[HSE06] Co3Pd2Fe3 (P3m1) (remark: doubtful: it includes the strain energy of another functional's geometry): formation enthalpy = -0.1 eV per atom
[HSE06] tetragonal copper gallium telluride (I4/mcm) (remark: doubtful: it includes the strain energy of another functional's geometry): formation enthalpy = 0.0 eV per atom [measured: CuGaTe2 (I-42d): formation enthalpy = -168.2 kJ/mol]
[r²SCAN] Mn2FeAl4Si2 (I4/mmm): formation enthalpy = -0.3 eV per atom
[LDA] rhombohedral Ga₅N₃P₂ (R3m) (remark: doubtful: it includes the strain energy of another functional's geometry): formation enthalpy = -0.4 eV per atom
[r2SCAN+D3] chalcopyrite AgFeSe2 (I-42d): formation enthalpy = -0.3 eV per atom
[HSE06] Re2Pt2Se5Te3 (P3m1) (remark: doubtful: it includes the strain energy of another functional's geometry): formation enthalpy = -0.2 eV per atom
[r2SCAN+rVV10] Pb3S2Cl2 (C2/m): formation enthalpy = -0.9 eV per atom
[HSEsol] B33 HfPt: formation enthalpy = -1.3 eV per atom [measured: formation enthalpy = -226 kJ/mol, or -1.171 eV/atom (experimental value quoted from Gachon et al.)]
[r²SCAN] hexagonal UIrB₃ (P6₃/mmc): formation enthalpy = -0.6 eV per atom
[r²SCAN] tetragonal magnesium orthosilicate (I-42d): formation enthalpy = -3.0 eV per atom [measured: Mg2SiO4 (forsterite, Pnma): formation enthalpy = -2170.4 kJ/mol (298.15 K)]
[r²SCAN] hexagonal U₅Ge₄ (P6₃/mcm): formation enthalpy = -0.4 eV per atom
[HSE06] orthorhombic CoNiPd (Imm2): formation enthalpy = -0.2 eV per atom